Simulation summary

NaAlO2 (space group Pna21) / r2SCAN / lattice thermal conductivity along the a axis at 300 K from the Boltzmann transport equation with r2SCAN 7.52 W/mK / b-axis lattice thermal conductivity at 300 K from the Boltzmann transport equation with r2SCAN 10.76 W/mK / c-axis κ_lat at 300 K from first-principles Boltzmann transport (r²SCAN) 8.72 W/mK / mean free path above which phonons carry half of the heat at 300 K (Boltzmann transport, r²SCAN) 57.5 nm / directionally averaged lattice thermal conductivity κl at 300 K for a monoisotopic composition (Peierls–Boltzmann equation, r2SCAN) 9.02 W/mK / fractional four-phonon contribution to the inverse lifetime of heat-carrying phonons at 300 K from Boltzmann transport theory at the r2SCAN level 8.0 %
tetragonal MgAl2SiN4 (space group I-42m) / r2SCAN / lattice thermal conductivity along the a axis at 300 K from the Boltzmann transport equation with r2SCAN 125.55 W/mK / b-axis lattice thermal conductivity at 300 K from the Boltzmann transport equation with r2SCAN 125.55 W/mK / c-axis κ_lat at 300 K from first-principles Boltzmann transport (r²SCAN) 118.72 W/mK / mean free path above which phonons carry half of the heat at 300 K (Boltzmann transport, r²SCAN) 169.0 nm / directionally averaged lattice thermal conductivity κl at 300 K for a monoisotopic composition (Peierls–Boltzmann equation, r2SCAN) 131.37 W/mK / fractional four-phonon contribution to the inverse lifetime of heat-carrying phonons at 300 K from Boltzmann transport theory at the r2SCAN level 1.8 %
monoclinic barium tungsten oxide (BaW2O6) (space group C2/m) / r2SCAN / lattice thermal conductivity along the a axis at 300 K from the Boltzmann transport equation with r2SCAN 6.61 W/mK / b-axis lattice thermal conductivity at 300 K from the Boltzmann transport equation with r2SCAN 5.91 W/mK / c-axis κ_lat at 300 K from first-principles Boltzmann transport (r²SCAN) 2.82 W/mK / mean free path above which phonons carry half of the heat at 300 K (Boltzmann transport, r²SCAN) 19.2 nm / directionally averaged lattice thermal conductivity κl at 300 K for a monoisotopic composition (Peierls–Boltzmann equation, r2SCAN) 5.13 W/mK / fractional four-phonon contribution to the inverse lifetime of heat-carrying phonons at 300 K from Boltzmann transport theory at the r2SCAN level 7.3 %
orthorhombic MnSiN2 (manganese silicon nitride) (space group Pna21) / r2SCAN (remark: without scattering by spins) / lattice thermal conductivity along the a axis at 300 K from the Boltzmann transport equation with r2SCAN 43.83 W/mK / b-axis lattice thermal conductivity at 300 K from the Boltzmann transport equation with r2SCAN 41.12 W/mK / c-axis κ_lat at 300 K from first-principles Boltzmann transport (r²SCAN) 44.63 W/mK / directionally averaged lattice thermal conductivity κl at 300 K for a monoisotopic composition (Peierls–Boltzmann equation, r2SCAN) 43.27 W/mK / lattice contribution to the thermal conductivity at 300 K, maximized over direction (Boltzmann equation, r2SCAN functional) 44.63 W/mK
perovskite barium zirconium sulfide (space group Pnma) / r2SCAN+rVV10 / lattice thermal conductivity along the a axis at 300 K from the Boltzmann transport equation with r2SCAN 1.97 W/mK / b-axis lattice thermal conductivity at 300 K from the Boltzmann transport equation with r2SCAN 2.11 W/mK / c-axis κ_lat at 300 K from first-principles Boltzmann transport (r²SCAN) 1.84 W/mK / mean free path above which phonons carry half of the heat at 300 K (Boltzmann transport, r²SCAN) 6.8 nm / directionally averaged lattice thermal conductivity κl at 300 K for a monoisotopic composition (Peierls–Boltzmann equation, r2SCAN) 1.99 W/mK / fractional four-phonon contribution to the inverse lifetime of heat-carrying phonons at 300 K from Boltzmann transport theory at the r2SCAN level 9.0 %; vs measured: thermal conductivity 1.55 W/(m K) (295 K, time-domain thermoreflectance)